* HgP in C2/m: r2SCAN+rVV10 cell volume per atom 23.6 Å^3/atom
* NaPb2GaO6 in R3: r2SCAN shifted to the HSE06 gap refractive index perpendicular to the c axis at 589 nm 2.64, refractive index n in the crystallographic c direction at λ = 589 nm 2.70
* Mg6TiO8 in Fm-3m, point defect Ti(i): r2SCAN with HSE06 band edges zero-phonon line (ZPL) for hole capture at q = +3 3.72 eV, relaxation energy for hole capture in charge state +3 1.99 eV, average phonon energy ⟨ħω⟩ for hole trapping at a defect of charge +3 75 meV, lower bound to the Huang-Rhys S factor for hole capture at a centre in charge state +3 26.5, crossing-point barrier for nonradiative multiphonon hole capture by the center in charge state +3 0.38 eV, emission maximum assuming radiative hole capture by a center of charge +3 1.73 eV
* Ta2Mn3Fe in P63/mmc: r²SCAN average Bader charge of Ta 0.75 e, average Bader charge of Mn -0.30 e, average Bader charge of Fe -0.60 e
* bismuth oxide in P42/nmc: r²SCAN (remark: has imaginary modes) softest phonon mode frequency (negative if unstable) -36 cm^-1, frequency of the highest phonon mode 675 cm^-1, highest long-wavelength LO phonon frequency ωLO 658 cm^-1
* K2CoF2Br2 in C2/m, +1% biaxial strain in the (001) plane: CHGNet 0.3.0 (machine-learned potential) minimum optical phonon frequency ω_min at the Γ point (imaginary modes negative) 42.12 cm^-1
* Mg4BiSbN6 in Cm: GGA-PBEsol minimum optical phonon frequency ω_min at the Γ point (imaginary modes negative) 110.4 cm^-1
* silver aluminum telluride, thin (010)-oriented layer, thickness ≈ 9 Å, indexed as {110} in the underlying cubic cell, S substituted for the outermost Te: r²SCAN electron affinity (EA) 4.13 eV
* Ba2HfO4 in I4/mmm, point defect K(Ba): r2SCAN with HSE06 band edges photoluminescence linewidth at 300 K for recombination of a conduction-band electron with the defect in charge state 0 0.61 eV
* LaNi6Ga4 in P-6m2: r²SCAN spectral width of the indefinite-permittivity range 0.00 eV, ⟨ε2^inter⟩ (800–2500 nm) 42
* Ti4TaAl5 in P4/mmm, (001) plane strained biaxially by +1.6%, remaining dimensions unchanged: r²SCAN near-Fermi-level density of states (DOS, window half-width ≈ 0.2 eV) 0.740 states/eV per atom, E_strain 7.059 meV atom⁻¹, average in-plane stress (tensile positive) 4.609 GPa
* hexagonal Ti2GaN(0001)/cubic Rh(111) junction: r2SCAN+rVV10 work of separation (WoS) 6.24 J/m², closest atomic contact across the interface 2.34 Å, CPD -0.317 eV
* tetragonal CuInSe2(101) covered by tetragonal K2PdCl4(100): r2SCAN+rVV10 with HSE06 band edges valence band offset of K2PdCl4 with respect to CuInSe2 -0.617 eV, conduction band offset of K2PdCl4 with respect to CuInSe2 1.69 eV
* CaGa4O7 in Pmn21: r²SCAN elastic constant C11 78.9 GPa, elastic constant C12 -2.3 GPa, elastic constant C13 6.3 GPa, elastic constant C22 38.0 GPa, elastic constant C23 -8.5 GPa, elastic constant C33 70.3 GPa
* MnTa2Te6 in C2/m: r2SCAN+rVV10 nearest-neighbour Mn–Te distance 2.69 Å, nearest-neighbour Ta–Te distance 2.76 Å
* Rb4SSe in P4/mmm, (001) plane strained biaxially by -1%: r²SCAN cell volume per atom 40.7 Å^3/atom
* SrIrCuAl5 in Imm2: r²SCAN mean Sr Bader volume 18.9 Å3, mean Ir Bader volume 40.1 Å3, mean Cu Bader volume 28.5 Å3, mean Al Bader volume 11.9 Å3
* Mg2Si2AsP3 in C2: HSE06 with spin-orbit coupling where it matters, over all directions me* 0.35 m₀
* AlN(000-1) contacted by Sc3RuC4: r2SCAN with HSE06 band edges (remark: this method failed its lab check) n-type SBH 1.76 eV, p-type SBH 3.84 eV
* SeO2 in P42/mbc, at 1.5 GPa: PET-OMat-S+D3(BJ) (machine-learned potential) cell volume per atom 14.3 Å^3/atom [experimental value: SeO2 (P42/mbc) at ambient pressure: volume 14.75 Å³/atom (286 K, diffraction)]
* Sc4PtCu2Zn in R-3m: r²SCAN partial DOS of Sc 3d states at EF per eV and Sc atom 0.67, partial DOS of Pt 5d states at EF per eV and Pt atom 0.11, partial DOS of Cu 3d states at EF per eV and Cu atom 0.097, partial DOS of Zn 3d states at EF per eV and Zn atom 0.014
* La5Ni5Cu2 in C2/m: r²SCAN density of states at the Fermi level 0.70 per eV per atom
* RuCuO4 in Pnc2, point defect Ti(Ru), 1 out of 4: r2SCAN+rVV10 maximum local spin moment 1.134 Bohr magnetons
* Ti12Sn3Bi in Pmmm: r²SCAN ΔHf -0.30 eV atom⁻¹